Simulation summary

NbSeBr [P-4m2, tetragonal] by r²SCAN+rVV10 => net magnetic moment μ 0.0 μB/atom
beryllium [P6_3/mmc, hexagonal], -1.2% uniaxial strain along [0001] by r2SCAN meta-GGA => electrical resistivity at 300 K 3 μΩ cm; vs expt.: unstrained Be (hexagonal, P63/mmc): resistivity = 4 μΩ cm
Hg3Ge3Si5O17 [C2, monoclinic] by r²SCAN with independent particles and HSE06's gap, where absorption reaches 1 per μm (remark: by direct transitions alone, 0.65 eV above the indirect gap) => photon energy at α = 1 × 10⁴ cm⁻¹ 2.60 eV
vacancy-ordered double perovskite Cs2SnBr6 [Fm-3m] by an independent-particle absorption spectrum (r²SCAN, shifted to HSE06's gap) => photon energy at α = 1 × 10⁴ cm⁻¹ 2.92 eV, high-frequency dielectric constant ε_∞ in the independent-particle approximation 3.40, spread in the absorption edge across light polarizations 0.00 eV, calculated offset of the absorption edge above E_g 0.42 eV
defect chalcopyrite CdIn2Te4 [I-4] by r²SCAN, averaged at 300 K => average effective mass of holes 0.51 m0
Hf4Os5Ga [R-3m, rhombohedral] by GGA-PBE => crystal density 17.21 g/cm^3, energy above the convex hull of competing phases 55 meV per atom, energy of cohesion 7.54 eV/atom, DOS at E_F 0.51 per eV per atom
magnesium monoxide [Fm-3m, cubic], at 1.5 GPa by GGA-PBEsol => second-order elastic constant C44 145.7 GPa, Poisson's ratio from the Hill-averaged bulk and shear moduli 0.189, longitudinal wave velocity of the polycrystalline aggregate 9.639 km s⁻¹, v_t (polycrystal) 5.969 km s⁻¹, Θ_D (elastic) 932.5 K; vs expt.: MgO (periclase, Fm-3m) at ambient pressure: C44 = 156 GPa (single crystal), longitudinal speed of sound = 9.68 km/s (298 K, isotropic average from elastic moduli), transverse speed of sound = 5.964 km/s (polycrystal, 307.6 K), Debye temperature = 940 K (approximate value); MgO (rock salt, Fm-3m) at ambient pressure: Poisson's ratio = 0.18 (293 K)
BaSrAuBi [P4/nmm] by r2SCAN meta-GGA => crystal density 7.73 g/cm^3, energy above the convex hull of competing phases 13 meV per atom, energy of cohesion 3.39 eV/atom
niobium monoarsenide [I4_1md, tetragonal], -1.5% uniaxial strain along [100] by GGA-PBEsol => lowest optical phonon frequency at Γ (imaginary shown as negative) 149.3 1/cm
half-Heusler ScNiSb, +0.75% biaxial strain in the (001) plane by PBEsol+SOC => calculated VBM–CBM gap 0.2 eV; vs expt.: unstrained ScNiSb (F-43m): band gap = 0.38 eV (Arrhenius fit of resistivity)
BiSbSeTe2 [C2/m, monoclinic], free-standing 2D crystal, 1 layer by r²SCAN+D3(BJ) => cleaving energy 0.3 J m-2
halite (common salt) by rSCAN => electron effective mass 0.40 m0
calcium scandium oxide [Fd-3m, cubic] by r2SCAN meta-GGA => optical permittivity ε_opt 3.78, min ω_opt(Γ) 158 1/cm, highest phonon frequency at Γ with the non-analytical term correction 672 1/cm
cubic potassium silicofluoride [Fm-3m, cubic] by DD-r²SCANH => calculated VBM–CBM gap 14.4 eV; vs expt.: optical gap = 9.6 eV (powder, 7.3 K, exciton peak in synchrotron VUV luminescence excitation spectrum)
Rb3NiO2(O2)2 [P-1, triclinic] by r²SCAN+U => formation enthalpy -1.1 eV/atom
wurtzite CuI [P63mc] by PW91 => electron effective mass 0.15 m0; vs expt.: CuI (cubic (Td)): electron mass = 0.3 m_e (single crystal)
zircon-type hafnium(IV) silicate by GGA-PBEsol => lowest optical phonon frequency at Γ (imaginary shown as negative) 135.6 1/cm, orientation-averaged phonon thermal conductivity at room temperature 19.08 W/mK, κ_L perpendicular to c at room temperature 18.47 W/mK, κ_L,c(300 K) 20.30 W/mK, mean κ_lat of the monoisotopic crystal at room temperature 19.20 W/mK; vs expt.: thermal conductivity = 13.3 W/(m K) (polycrystal, 97.6% dense, 303 K, laser flash and hot disk), thermal conductivity = 11 W/(m K) (polycrystal, 295 K)
stishovite (SiO2) [P42/mnm], -2.4% uniaxial strain along [110] by GGA-PBEsol => unit cell dimension a 4.141 angstrom, unit-cell edge length c 2.702 angstrom, crystal density 4.308 g/cm^3, mean NN distance 1.767 angstrom, shortest center-to-vertex distance in the Si coordination polyhedron 1.761 angstrom, longest Si–X distance (X = first-shell neighbor) 1.806 angstrom; vs expt.: unstrained SiO2 (stishovite, P42/mnm): a = 4.18, c = 2.66 Å (298 K), density = 4.285 g/cm³ (296 K, X-ray diffraction)
RbAuI3 [C2/m, monoclinic] by r²SCAN+rVV10 => crystal density 5.54 g/cm^3, energy above the convex hull of competing phases -10 meV per atom, energy of cohesion 2.55 eV/atom
alpha-aluminum trifluoride [R-3c, rhombohedral] by GGA-PBE => crystal density 3.004 g/cm^3, mean NN distance 1.823 angstrom, unit cell dimension a 5.049 angstrom, unit-cell edge length c 12.61 angstrom, mean distance between the aluminum site and the 6 closest atoms 1.823 angstrom; vs expt.: density = 3.07 g/cm³ (288 to 298 K), a = 4.925, c = 12.448 Å (diffraction)
barium cerium oxide [R-3, rhombohedral] by r2SCAN meta-GGA => calculated E_g^dir 2.63 eV; vs expt.: BaCeO3 (Pnma): optical gap = 3.1 eV (powder, onset of absorption edge, air-annealed, optical transmission)
LaPd2H2 [P6/mmm, hexagonal] by r²SCAN, with a core hole => mean Pd 3d5/2 BE (with core hole) 336.32 eV, maximum Pd 3d5/2 BE difference between sites 0.00 eV
SrZn [Pnma], (210) surface by r2SCAN meta-GGA => E_a(NH3(g) dissociative adsorption, r2SCAN) 0.23 eV, r2SCAN activation energy for dissociation of adsorbed NH3 0.99 eV, r2SCAN transition-state energy for NH3 dissociation 0.23 eV, ΔE_ads of undissociated NH3 at the r²SCAN level -0.76 eV, r2SCAN dissociative adsorption energy of NH3 (adjacent fragments) -1.26 eV
breithauptite (NiSb) [P63/mmc], at 5 GPa by PET-OMat-S (machine-learned potential) => lowest optical phonon frequency at Γ (imaginary shown as negative) 141.7 1/cm